Computed values

r²SCAN gives InAl7N8 (Cm) a heat capacity at constant volume (50 K) of 13 J/(mol K), a heat capacity at constant volume (100 K) of 58 J/(mol K), a heat capacity at constant volume (200 K) of 166 J/(mol K), a heat capacity at constant volume (298 K) of 250 J/(mol K), a heat capacity at constant volume (600 K) of 349 J/(mol K) and a heat capacity at constant volume (1000 K) of 379 J/(mol K).
r2SCAN+U predicts that NbVO4 (P2/c, #13) has a heat capacity at constant volume (50 K) of 9.6 J/(mol K), a heat capacity at constant volume (100 K) of 36.6 J/(mol K), a heat capacity at constant volume (200 K) of 85.2 J/(mol K), a heat capacity at constant volume (298 K) of 111.6 J/(mol K), a heat capacity at constant volume (600 K) of 138.0 J/(mol K) and a heat capacity at constant volume (1000 K) of 145.2 J/(mol K).
r2SCAN+rVV10 gives layered double perovskite Cs4CdSb2Cl12 a heat capacity at constant volume (50 K) of 260 J/(mol K), a heat capacity at constant volume (100 K) of 374 J/(mol K), a heat capacity at constant volume (200 K) of 441 J/(mol K), a heat capacity at constant volume (298 K) of 458 J/(mol K), a heat capacity at constant volume (600 K) of 469 J/(mol K) and a heat capacity at constant volume (1000 K) of 473 J/(mol K).
r²SCAN gives MgSn(PO4)2 (C2/m, #12) a heat capacity at constant volume (50 K) of 19 J/(mol K), a heat capacity at constant volume (100 K) of 68 J/(mol K), a heat capacity at constant volume (200 K) of 145 J/(mol K), a heat capacity at constant volume (298 K) of 192 J/(mol K), a heat capacity at constant volume (600 K) of 258 J/(mol K) and a heat capacity at constant volume (1000 K) of 282 J/(mol K).
r2SCAN+rVV10 gives Rb2PdTe2 (Immm, #71) a heat capacity at constant volume (50 K) of 73.5 J/(mol K), a heat capacity at constant volume (100 K) of 105.0 J/(mol K), a heat capacity at constant volume (200 K) of 119.0 J/(mol K), a heat capacity at constant volume (298 K) of 122.0 J/(mol K), a heat capacity at constant volume (600 K) of 124.0 J/(mol K) and a heat capacity at constant volume (1000 K) of 124.5 J/(mol K).
r2SCAN+rVV10 gives ordered Hg0.5Cd0.5Se (R3m, #160) a heat capacity at constant volume (50 K) of 24.6 J/(mol K), a heat capacity at constant volume (100 K) of 38.8 J/(mol K), a heat capacity at constant volume (200 K) of 46.6 J/(mol K), a heat capacity at constant volume (298 K) of 48.4 J/(mol K), a heat capacity at constant volume (600 K) of 49.4 J/(mol K) and a heat capacity at constant volume (1000 K) of 49.8 J/(mol K).
r²SCAN gives RhAsSe (P213, #198) a heat capacity at constant volume (50 K) of 11.7 J/(mol K), a heat capacity at constant volume (100 K) of 39.0 J/(mol K), a heat capacity at constant volume (200 K) of 62.4 J/(mol K), a heat capacity at constant volume (298 K) of 68.7 J/(mol K), a heat capacity at constant volume (600 K) of 73.2 J/(mol K) and a heat capacity at constant volume (1000 K) of 74.4 J/(mol K).
r²SCAN gives MgSeO3 (Pnma) a heat capacity at constant volume (50 K) of 9.5 J/(mol K), a heat capacity at constant volume (100 K) of 35.0 J/(mol K), a heat capacity at constant volume (200 K) of 73.5 J/(mol K), a heat capacity at constant volume (298 K) of 93.5 J/(mol K), a heat capacity at constant volume (600 K) of 115.0 J/(mol K) and a heat capacity at constant volume (1000 K) of 121.0 J/(mol K).
r²SCAN predicts that half-Heusler YNiBi (F-43m) has a heat capacity at constant volume (50 K) of 27.6 J/(mol K), a heat capacity at constant volume (100 K) of 54.9 J/(mol K), a heat capacity at constant volume (200 K) of 69.0 J/(mol K), a heat capacity at constant volume (298 K) of 72.0 J/(mol K), a heat capacity at constant volume (600 K) of 74.1 J/(mol K) and a heat capacity at constant volume (1000 K) of 74.7 J/(mol K).
r²SCAN gives α-Sr2GeN2 a heat capacity at constant volume (50 K) of 27.0 J/(mol K), a heat capacity at constant volume (100 K) of 61.5 J/(mol K), a heat capacity at constant volume (200 K) of 94.0 J/(mol K), a heat capacity at constant volume (298 K) of 107.5 J/(mol K), a heat capacity at constant volume (600 K) of 119.5 J/(mol K) and a heat capacity at constant volume (1000 K) of 123.0 J/(mol K).
r2SCAN+U gives CsVOF3 (Pbam, #55) a heat capacity at constant volume (50 K) of 39.0 J/(mol K), a heat capacity at constant volume (100 K) of 72.0 J/(mol K), a heat capacity at constant volume (200 K) of 108.0 J/(mol K), a heat capacity at constant volume (298 K) of 124.2 J/(mol K), a heat capacity at constant volume (600 K) of 141.0 J/(mol K) and a heat capacity at constant volume (1000 K) of 146.4 J/(mol K).
Experiment gives NiSO4 (Cmcm) a heat capacity of 97.68 J/(mol K) (298.15 K, evaluated compilation). r2SCAN+U+rVV10 gives NiSO4 (P21/m, #11) a heat capacity at constant volume (50 K) of 14.4 J/(mol K), a heat capacity at constant volume (100 K) of 39.6 J/(mol K), a heat capacity at constant volume (200 K) of 75.0 J/(mol K), a heat capacity at constant volume (298 K) of 96.6 J/(mol K), a heat capacity at constant volume (600 K) of 128.4 J/(mol K) and a heat capacity at constant volume (1000 K) of 141.0 J/(mol K).